DFT results

| Compound | Symmetry | Case | experiment | Theory | Result |
|---|---|---|---|---|---|
| ErPt2 Laves phase | - | - | formation enthalpy = -323.3 kJ/mol (powder, direct synthesis calorimetry) | revPBE+D3 | E_f -1.05 eV atom⁻¹ |
| Rh1 Ru1 Sn4 | I4/mcm | - | - | r²SCAN | ħω_p (intraband, unscreened) 4.34 eV; lowest principal unscreened plasma frequency 3.51 eV; ħω of the lowest plasmon 15.61 eV; solar absorptance α_s (opaque) 45 %; luminous transmittance T_lum for a 10 nm thin film 34 %; spectral width of the hyperbolic regime 0.00 eV |
| Ba3 Ge2 Mg1 | Ibam | holes | - | HSE06 with spin–orbit coupling | Seebeck coefficient S at T = 300 K and doping concentration 1e+18 cm⁻³ 552 μV K⁻¹; Seebeck coefficient S at T = 300 K and doping concentration 1e+19 cm⁻³ 364 μV K⁻¹; Seebeck coefficient S at T = 300 K and doping concentration 1e+20 cm⁻³ 212 μV K⁻¹; Seebeck coefficient S at T = 300 K and doping concentration 1e+21 cm⁻³ 66 μV K⁻¹ |
| Cu1 In1 La2 S5 | Pnma | - | - | r²SCAN | principal component of the electric field gradient at the copper site 3.49 ×10²¹ V/m²; Cu quadrupolar asymmetry parameter η_Q 0.54; absolute value of eQV_zz/h at the copper nucleus 18.6 MHz; highest Cu NQR frequency 9.73 MHz; principal component of the electric field gradient at the indium site 4.02 ×10²¹ V/m²; In quadrupolar asymmetry parameter η_Q 0.31 |